Computed values

TiMo3 (space group Immm, #71)
functional: r²SCAN
net magnetic moment μ: 0.00 μB per atom

UCu2Si2 (space group I4/mmm)
functional: HISS
remark: doubtful: the run may have ended in a false, metastable or unconverged electronic or spin state
net magnetic moment μ: 0.07 μB per atom
expt.: saturation moment per atom = 0.31 μB (single crystal, 4.2 K, magnetisation)

MnCoGe (space group P-62m, #189)
functional: r²SCAN
net magnetic moment μ: 1.37 μB per atom
expt.: MnCoGe (Pnma): saturation moment per atom = 1.29 μB (polycrystal, 2 K, magnetometry to 7 T)

Mg7NiO8 (space group P4/mmm, #123)
functional: r²SCAN+U
net magnetic moment μ: 0.00 μB per atom

Co11Ni2Pd3 (space group Pm-3m, #221)
functional: r²SCAN
net magnetic moment μ: 1.51 μB per atom

Pd4Ni (space group R-3m, #166), spins ferromagnetic
functional: LDA
net magnetic moment μ: 0.37 μB per atom

Ni3Cu3Te (space group P3)
functional: r²SCAN
remark: the magnetic order is undecided
net magnetic moment μ: 0.00 μB per atom

Mn3ReN4 (space group P-43m, #215)
functional: r²SCAN
remark: the magnetic order is undecided
net magnetic moment μ: 0.00 μB per atom

Pt2IrO6 (space group C2/m, #12)
functional: r²SCAN
net magnetic moment μ: 0.00 μB per atom

MnHgSeTe (space group P3m1, #156)
functional: TASK
remark: not the ground state
net magnetic moment μ: 1.25 μB per atom

CoRu2Cu (space group P4/mmm, #123)
functional: r²SCAN
net magnetic moment μ: 0.65 μB per atom

Ra3Mn2IrO9 (space group R-3m, #166)
functional: r²SCAN+U
net magnetic moment μ: 0.33 μB per atom